Crystal; Symmetry; Case; observed; Theory; Remark; Result
In₂ErTlBr₆; R3; -; -; r²SCAN+rVV10 shifted to the HSE06 gap; -; "static refractive index n(0) 2.10; optical permittivity ε_opt 4.42; 589 nm refractive index 2.21; long-wavelength Δn 0.047; birefringence Δn at 589 nm 0.046; Abbe number 14"
SnGa₅Ac₃O₁₄; P321; -; -; DFT-r2SCAN; -; "convex hull distance ΔE_hull 0.0 meV per atom; cohesive energy 5.61 eV atom⁻¹; density 7.09 g/cm³; energy of formation including the spin-orbit interaction -2.660 eV atom⁻¹"
BiScO3; R3c; -; BiScO3 (C2): volume 13.73 Å³/atom (diffraction); DFT-PBEsol; -; V/N 13.5 Å3/atom
3C-SiC; -; substitutional Al impurity at the C site; -; DFT-HSE06; further charges may be stable; "0–0 transition energy for hole capture starting from charge state -1 1.83 eV; relaxation energy for hole capture in charge state -1 0.35 eV; average phonon energy for hole capture in charge state -1 77 meV; lower bound on the Huang–Rhys factor S for hole capture in charge state -1 4.6; classical activation barrier to radiationless hole capture at a centre of charge -1 1.53 eV; Eem (radiative h⁺ capture, initial charge -1) 1.47 eV"
(110)-oriented Ni₇Si surface; Fm-3m; -; -; DFT-r2SCAN; -; specific surface energy 2.45 J/m²
Pd₄Sr₃Ge₄; I-43m; -; -; DFT-r2SCAN; -; "real dielectric function ε1(633 nm) -1.6; ε2 at 633 nm 16"
Ba₂ZnP₂O₈; C2/m; -; -; DFT-r2SCAN; -; "conduction-band density-of-states effective mass 0.60 m0; effective density of states for electrons at T = 300 K 1.2e+19 per cm³; energy separation to the next conduction band 1.44 eV; hole effective mass 2.2 m0; m*_DOS,h 2.5 m0; effective density of states in the valence band at 300 K 9.6e+19 per cm³"
Rb2BaSnTe4; P212121; temperature: 300; -; Boltzmann equation in PET-MAD, on a structure that the potential relaxed and DFT didn't; -; mean relative phonon linewidth at 300 K (BTE, machine-learning potential) 10.79 %
Cd₃AuSr₄; Pmm2; -; -; HSE12; -; computed band gap 0.00 eV
InPO₄; Pnma; holes; -; HSE06+SOC; -; "S (300 K, doping 1e+18 cm⁻³) 684 uV/K; S (300 K, doping 1e+19 cm⁻³) 485 uV/K; S (300 K, doping 1e+20 cm⁻³) 288 uV/K; S (300 K, doping 1e+21 cm⁻³) 114 uV/K"
ZrAgTlTeSeS; P2₁/m; -; -; r²SCAN+rVV10; -; ΔHf -0.95 eV atom⁻¹
YFeIn; C2/m; -; -; DFT-PBEsol; -; "DOS near EF (about ±0.2 eV) 0.750 states/eV per atom; near-EF spin polarization 23.68 %; highest spin moment of any atom 0.606 μ_B"
Ti₄Fe₃CaO₁₂; Im-3; -; -; r²SCAN+U; -; "highest zero-field quadrupole resonance frequency of the Ti nuclei 0.419 MHz; oxygen electric field gradient (Vzz) -1.30 ×10²¹ V/m²; EFG asymmetry (O) 0.21; modulus of the oxygen nuclear quadrupole coupling e²Qq/h 0.806 MHz; highest zero-field quadrupole resonance frequency of the O nuclei 0.240 MHz"
amorphous Ti89Si11 oxide; -; -; -; r²SCAN+rVV10; a learned potential made the glass; "specific heat capacity in the harmonic approximation at 100 K 0.243 J/(g K); specific heat capacity in the harmonic approximation at 150 K 0.395 J/(g K); specific heat capacity in the harmonic approximation at 200 K 0.518 J/(g K); specific heat capacity in the harmonic approximation at 250 K 0.612 J/(g K); specific heat capacity in the harmonic approximation at 300 K 0.683 J/(g K); specific heat capacity in the harmonic approximation at 400 K 0.778 J/(g K)"
HfScP₂; I4₁/amd; -; -; DFT-r2SCAN; -; "shortest Hf–P distance 2.63 Å; shortest Sc–P distance 2.63 Å"
BaSr2Ir; Cm; -; -; r²SCAN+rVV10; -; "barium electric field gradient (Vzz) 2.07 ×10²¹ V/m²; modulus of the barium nuclear quadrupole coupling e²Qq/h 11.8 MHz; highest zero-field quadrupole resonance frequency of the Ba nuclei 6.00 MHz"